DFT results

B2 Fe5 Si1 (space group I4/mcm), (110) surface plane, a half-occupied layer of B termination above 2 Fe / r2SCAN meta-GGA / E_vac − E_F 4.70 eV
chalcopyrite-type ZnSnP2 / r2SCAN+D3 / polycrystalline shear modulus G 44.2 GPa / Young's modulus (isotropic average) 111 GPa / isotropic Poisson ratio ν 0.258 / C11 115 GPa / C12 56.7 GPa / C13 56.9 GPa
Ag(110) [Fm-3m] deposited on Pt3Si(10-1) [C2/m] / r2SCAN+rVV10 / ideal work of separation (W_sep) 2.48 J/m^2 / shortest interfacial contact distance 2.70 Å / Φ(Ag) − Φ(Pt3Si) -0.970 eV
La1 Mg8 Zn4 (space group C2/m), lithium substituting for magnesium (12-fold site), 1 in 16 / rev-vdW-DF2 (remark: doubtful: it includes the strain energy of another functional's geometry) / substitutional energy -0.11 eV
Be1 Sb2 Si1 (space group I-42d) / HSE06 + SOC / intrinsic S at 600 K 113 μV K⁻¹ / intrinsic S at 900 K 78 μV K⁻¹
Ag1 Au1 Ga2 Te4 (space group I-4) / HSE06 hybrid DFT / calculated electronic band gap 0.75 eV
Co2 Si1 (space group Fm-3m) / TPSS (remark: doubtful: it includes the strain energy of another functional's geometry) / formation enthalpy -0.14 eV per atom; vs measured: Co2 Si1 (Pnma): formation enthalpy = -115 kJ/mol (298 K)
Ca1 Cd2 Cs2 Se4 (space group C2/m), -3% biaxial strain in the (010) plane / HLE17 / calculated electronic band gap 2.19 eV
Cu2 Lu1 O2 Sc1 Se2 (space group P4mm), at 10 GPa / SevenNet-l3i5 (machine-learned potential) / V/N 14.2 Å³/atom
CdI2-type HfSe2 / r2SCAN0 / calculated minimum vertical band gap 3.154 eV; vs measured: smallest direct gap = 2.02 eV (1T, reflectivity)
Ba5 F1 Mn3 O12 (space group P63/m), (10-11) surface plane, a half-occupied layer of O termination above Ba, a half-occupied layer of O and O / r2SCAN+U / site-projected magnetic moment of the outermost Mn atoms 1.52 μB
P63/mmc C(0001) on P3121 Te(10-10) / r2SCAN+rVV10 (remark: this method failed a lab check: work of separation) / ideal work of separation (W_sep) 0.25 J/m^2
C12H13N5O5 (space group P21) / r2SCAN+rVV10 shifted to the HSE06 gap / n_∞ 1.80 / high-frequency dielectric constant 3.23 / n(589 nm) 1.85 / long-wavelength Δn 0.321 / birefringence at 589 nm 0.360 / Abbe number V_d 19
NaBiO3(0001) [R-3] deposited on AlN(11-20) [P63mc] / r2SCAN+rVV10 / ideal work of separation (W_sep) 1.20 J/m^2 / shortest interfacial contact distance 1.78 Å / potential step due to the interface dipole -1.82 eV
Ag1 Cu1 La2 (space group Pmn21) / HSE06 hybrid DFT / calculated electronic band gap 0.00 eV
Au2 Ca8 In1 (space group C2/m) / r2SCAN meta-GGA / Ca 3d partial density of states at the Fermi level per eV per Ca atom 0.47 / Au 5d partial density of states at the Fermi level per eV per Au atom 0.026 / In 5s partial density of states at the Fermi level per eV per In atom 0.015 / In 5p partial density of states at the Fermi level per eV per In atom 0.71
B2 Ca2 Co1 O6 (space group C2/m) / r2SCAN+U / average QTAIM atomic volume of Ca 11.4 Å^3 / average QTAIM atomic volume of Co 9.0 Å^3 / average QTAIM atomic volume of B 1.5 Å^3 / average QTAIM atomic volume of O 13.3 Å^3
Hf1 N4 Y3 (space group Cmmm) / Meep, on r2SCAN / wire-grid polarizer extinction ratio at 365 nm 12.0 dB / transmission of the wire grid at 365 nm 75 %
O1 Pb1 (space group P213), on the lattice of SnO / GGA-PBEsol / calculated electronic band gap 1.95 eV; vs measured: unstrained O1 Pb1 (α-O1 Pb1 litharge, tetragonal, P4/nmm): band gap = 1.92 eV
Ga2 Hf1 La1 (space group Cmmm) / r2SCAN meta-GGA / electronic density of states near the Fermi level (within about 0.4 eV) 0.746 states/eV per atom / highest Gamma-point phonon wavenumber of the calculated cell 183.2 cm-1
Cu1 Pd3 S1 (space group P21) / r2SCAN meta-GGA / formation enthalpy -0.15 eV per atom
As1 Ba1 Ca1 Mg1 P1 (space group Cmc21), missing magnesium atom / r2SCAN+rVV10 with HSE06 band edges (remark: further charges may be stable) / (3+/4+) charge transition level above the VBM 0.01 eV / (3+/4+) charge transition level below the CBM 1.30 eV / (2-/3+) charge transition level above the VBM 0.10 eV / (2-/3+) charge transition level below the CBM 1.21 eV
Ca1 Mg2 Pt2 (space group I4/mmm) / GGA-PBEsol / lowest ω_opt(Γ) (< 0 if imaginary) 82.09 cm-1 / phonon-limited basal-plane resistivity at 300 K 14.32 μΩ-cm / phonon contribution to the c-axis resistivity at 300 K 4.618 μΩ-cm / λ 0.229 / electron mean free path at 300 K 17.20 nm
O24 P6 Sb2 Ti3 (space group R3), Mössbauer hyperfine parameters of 121Sb / r2SCAN meta-GGA / mean IS (vs. InSb) -6.92 mm/s